orthorhombic PRhSc (Pnma, No. 62) / r²SCAN / shortest Rh–P bond length: 2.40 Å / shortest Sc–P bond length: 2.70 Å
orthorhombic silicon diselenide, P(Si) / r2SCAN+rVV10 with HSE06 band edges / free-to-bound emission linewidth at 300 K (electron capture in charge state +1): 0.35 eV
hexagonal AlGaSr (P-6m2, No. 187) / r²SCAN / second-order elastic constant C11: 111 GPa / second-order elastic constant C12: 30.2 GPa / second-order elastic constant C13: 17.4 GPa / second-order elastic constant C33: 71.7 GPa / second-order elastic constant C44: 28.0 GPa
SnGeSi (P-3m1) / r2SCAN+SOC / atomic volume: 25.6 Å^3/atom
Sc5Au4Zn (P4/mmm) / r²SCAN / shortest Sc–Zn bond length: 2.89 Å / shortest Sc–Au bond length: 2.90 Å
trigonal GeInS3 (P-31m, No. 162), T/K = 600 / r2SCAN+rVV10 / 50% thermal conductivity accumulation frequency: 39 cm^-1 / 90% thermal conductivity accumulation frequency: 102 cm^-1
orthorhombic VTe (vanadium monotelluride) (Cmcm, No. 63), ε_[100] = +1.2%, uniaxial / PBEsol / atomic volume: 20.8 Å^3/atom [experimental value: unstrained VTe (P63/mmc): volume 20.61 Å³/atom (diffraction)]
orthorhombic GaMgZnZr (Pmmm, No. 47) / r²SCAN / occupation n_4d per Zr atom: 3.7 / occupied Zr 4d band centre relative to E_F: -1.77 eV / occupation n_3d per Zn atom: 9.9 / occupied Zn 3d band centre relative to E_F: -7.31 eV / occupation n_4s per Ga atom: 1.4 / occupied Ga 4s band centre relative to E_F: -6.53 eV
CdAsP (C2), at 1.5 GPa / HSE06 / theoretical bandgap: 0.00 eV
tetragonal Cu2O4Sc (I41/a, No. 88) / r2SCAN shifted to the HSE06 gap / long-wavelength limit of the optical refractive index n_∞: 2.71 / high-frequency dielectric constant: 7.34 / refractive index at a wavelength of 589 nm: 3.33 / long-wavelength birefringence: 0.541 / optical anisotropy Δn (589 nm): 0.930 / direct absorption onset at α = 1 μm⁻¹: 1.77 eV
tetragonal Ag4BaTe3(001) surface (P4/mmm, No. 123), outermost layer half a layer of Ba, subsurface Te / r2SCAN+rVV10 / surface energy per unit area: 0.59 J m⁻²
monoclinic As2PSr (C2/m, No. 12) / r²SCAN / modulus of rigidity: 22.4 GPa / tensile modulus: 57.8 GPa / Poisson ratio: 0.29 / density: 4.56 g/cc / K: 44.5 GPa / universal anisotropy factor A_U: 3.3
orthorhombic Co6FeRh (Amm2, No. 38) / r²SCAN / magnetization M: 1.88 μB/atom
beta-Mo2NdO8Rb, F(O), 8d: 0.23, 0.41, 0.68 / r2SCAN with HSE06 band edges / luminescence band width at 300 K for capture of a hole by the defect with charge 0: 0.71 eV
β-AlInxGa1−xO3 (x = 0.25)/β-Al1.25In0.5Ga0.25O3 grown on β-Al1.25In0.5Ga0.25O3(001) / a dielectric-dependent hybrid + SOC / conduction band lineup (second layer measured from the first layer): -0.100 eV / theoretical band gap E_g of the first layer: 5.645 eV / theoretical band gap E_g of the second layer: 5.581 eV
tetragonal Mg4OSb2 (I4/mmm, No. 139) / MACE-MPA-0 (machine-learned potential) / atomic volume: 19.4 Å^3/atom
rhombohedral GeS10Sb6 (R-3m, No. 166), under biaxial strain of +1.5% in the (0001) plane / rev-vdW-DF2 / strain energy E_s: 3.384 meV per atom / avg. in-plane stress (+ = tension): 1.542 GPa
zincblende cadmium telluride / r2SCAN and r2SCAN+rVV10 / total (electronic + ionic) dielectric constant: 10.5 [experimental value: static permittivity 10.5 (300 K)]
orthorhombic Ta7W (Cmmm, No. 65) / EAM (force field) / bulk modulus B: 204 GPa
interface between amorphous Si0.8Al0.2O0.76N0.76 and GaN / r2SCAN with hybrid band edges (remark: a learned potential made the glass; this method failed a lab check: barrier for electrons) / electron injection barrier: 2.784 eV
cubic BFe2Pd6(311) surface (Fm-3m, No. 225) / r²SCAN / surface energy per unit area: 1.71 J m⁻²
cubic Br6Cs2IP (Fm-3m, No. 225) / HSE06 / theoretical smallest direct band-gap energy E_g,dir: 0.84 eV / theoretical E_g^SOC: 0.00 eV
monoclinic CuFeIrO6 (C2/c, No. 15) / r2SCAN+U / average Bader volume of Cu: 9.1 Å3 / average Bader volume of Fe: 6.9 Å3 / average Bader volume of Ir: 10.6 Å3 / average Bader volume of O: 11.3 Å3
glassy Hf0.59La0.32Sr0.09O1.75 / r2SCAN+rVV10 (remark: a learned potential made the glass) / specific heat capacity in the harmonic approximation at 500 K: 0.337 J g⁻¹ K⁻¹ / specific heat capacity in the harmonic approximation at 600 K: 0.346 J g⁻¹ K⁻¹